With r2SCAN+DMFT at 600 K with a fixed double counting, paramagnetic, we obtain for tetragonal GaMn2Po in I4/mmm (double counting: fixed, kelvin: 600) a paramagnet's gap by DMFT of 0.0 eV, a paramagnet's largest lasting local moment along one axis by DMFT of 3.46 μB and a largest instantaneous local moment along one axis by DMFT of 3.63 μB.
Calculations on orthorhombic Al2CuNi in Imm2 ((001)-plane biaxial strain: +3%) with DFT (r2SCAN) (remark: doubtful) yield an energy relative to the unstrained cell of 17.61 meV/atom.
With r2SCAN+rVV10 with HSE06 band edges, we obtain for a film of InSb(110) on CaCrO4(100) a valence offset (film less substrate) of 3.48 eV and a conduction offset (film less substrate) of 0.00433 eV.
With r2SCAN+rVV10, we obtain for a-GeSbSe (atomic ratio Ge:Sb:Se = 19:25:56) (remark: a learned potential made the glass) a harmonic heat capacity (100 K) of 0.206 J/(g K), a harmonic heat capacity (150 K) of 0.241 J/(g K), a harmonic heat capacity (200 K) of 0.257 J/(g K), a harmonic heat capacity (250 K) of 0.265 J/(g K), a harmonic heat capacity (300 K) of 0.270 J/(g K) and a harmonic heat capacity (400 K) of 0.275 J/(g K).
Calculations on LiInS2 in Pna21 with r2SCAN+rVV10 yield a lattice constant a of 6.902 Å, a lattice constant b of 8.048 Å and a lattice constant c of 6.491 Å. When LiInS2 (Pna21) is measured, a = 6.874, b = 8.033, c = 6.462 Å (orthorhombic wurtzite-type (beta-NaFeO2 type), Pna21 setting, X-ray diffraction, on the paper's own axes).
With r2SCAN+U, we obtain for triclinic FeGeB2O6 in P-1 a nearest neighbours (B–O) of 1.37 Å, a nearest neighbours (Ge–O) of 1.89 Å and a nearest neighbours (Fe–O) of 2.15 Å.
Calculations on orthorhombic Al6IrCo5 in Cmmm with DFT (r2SCAN) yield a states at Fermi level with spin-orbit coupling of 0.17 per eV per atom and a cohesive energy with spin-orbit coupling of 4.87 eV/atom.
With HSEsol, we obtain for rock-salt vanadium(III) nitride (remark: in its own antiferromagnetic order) a net moment of 0.00 μB/atom.
Calculations on cubic Pa3Si in Pm-3m with DFT (r2SCAN) yield a volume of 21.9 Å³/atom.
With r2SCAN+rVV10, we obtain for tetragonal Pb4GeTe5 in I4 a volume of 32.9 Å³/atom.
Calculations on orthorhombic Mg2GeSe4 in Pnma with revPBE+D3 yield a volume of 23.0 Å³/atom.
With hybrid DFT (HSE06), we obtain for a Sb-for-Zr substitution (6-fold site) in hexagonal zirconium(II) oxide in P-62m (doped with 5.56% antimony) a density of states within about 0.4 eV of the Fermi level of 0.081 states/eV per atom.
Calculations on Y8As3Te4Se in R-3m with r2SCAN+rVV10 yield an interband ε2 (3 eV) of 5.4 and an interband ε2 (5 eV) of 9.7.
Calculations on InSb in Cmcm (at 1 GPa) with AM05 yield a density of states within about 0.4 eV of the Fermi level of 0.407 states/eV per atom.
Calculations on monoclinic NbTi2ScN4 in P2/m with DFT (r2SCAN) yield a unscreened plasma energy of free electrons of 6.49 eV, a least unscreened plasma energy over polarisations of 5.40 eV, a lowest plasmon of 2.82 eV, a width of clear window above plasmon of 0.00 eV, a plasmonic quality −ε1/ε2 at 633 nm of 2.9 and a sunlight absorbed by an opaque piece of 25 %.
Calculations on monoclinic dibarium trisilicate in P2_1 ((001)-plane biaxial strain: -1.5%) with PBEsol+D3(BJ) (remark: doubtful: the cell isn't fully relaxed) yield a hole mass (harmonic mean over directions) of 4.870 m_e, an energy relative to the unstrained cell of 2.434 meV/atom and a mean in-plane stress, positive in tension of -1.750 GPa.